Computed values

SrYb₄O₅ (strontium ytterbium oxide) (R3̄m) | HSE06 | theoretical VBM–CBM gap: 0.51 eV
luzonite AlGa₃As₄ (P4̄3m) | GGA-PBEsol | longitudinal sound velocity vl (polycrystalline): 5.075 km/s | transverse acoustic velocity vT in polycrystalline form: 2.926 km/s | Debye temperature derived from elastic moduli: 341.4 K
ferroelectric LiNbO3 (R3c) | GGA-PBEsol | hole effective mass mh* harmonically averaged over directions: 1.854 m_0 | GH: 66.08 GPa | E_VRH: 166.3 GPa | c11: 200.4 GPa | c12: 60.86 GPa | c13: 69.95 GPa; vs experiment: shear modulus 68 GPa, Young's modulus 170 GPa, C11 203 GPa (single crystal, constant field), C12 53 GPa (single crystal, constant field), C13 75 GPa (single crystal)
rock-salt strontium selenide, external pressure of 8 GPa | PBEsol0 | theoretical minimum vertical band gap: 4.291 eV; vs experiment: SrSe (NaCl type, Fm-3m) at ambient pressure: smallest direct gap 4.47 eV (single crystal, 2 K, direct gap at X point)
AgAlSeS (I2₁2₁2₁), 1/1 superlattice | GGA-PBEsol | average electron effective mass: 0.17 m_0
Ac₂MgFeO₆ (actinium magnesium iron oxide) (C2/m) | r2SCAN+U | ΔEf: -2.99 eV/atom
K₂CrIr₃As₄ (potassium chromium iridium arsenide) (C222) | r²SCAN | ΔEf: -0.48 eV/atom
Te₁₁Cl₂ (C2) | r2SCAN+D3 | theoretical smallest direct gap: 0.86 eV
zinc-blende cadmium telluride, (001)-plane biaxial strain: +1% | PET-OMAD-S (machine-learned potential) (remark: without LO-TO splitting) | highest phonon wavenumber at q = 0 (without LO–TO splitting): 143 1/cm; vs experiment: unstrained CdTe (F-43m): highest zone-centre phonon 141 cm⁻¹ (Raman scattering)
Zr3TaTe8 (P2/m), sheet, 2 layers | PBE+D3(BJ) | cleavage energy: 0.62 J/m^2
alpha-titanium, +1.6% biaxial strain parallel to (0001), zero out-of-plane strain | MEAM (force field) | strain-induced change in total energy: 6.726 meV/atom | average in-plane normal stress (+ tensile, − compressive): 3.679 GPa
RbLuV₂O₇ (rubidium lutetium vanadium oxide) (R3) | r²SCAN | rigidity modulus: 26 GPa | Young's modulus E: 59 GPa